In the gas phase, vanadium has an electron affinity of 0.53 eV as a free atom.

Chromium's electron affinity is 0.68 eV.

The electron affinity of manganese is not positive, as its atom forms no stable anion.

The element iron has an electron affinity of 0.15 eV.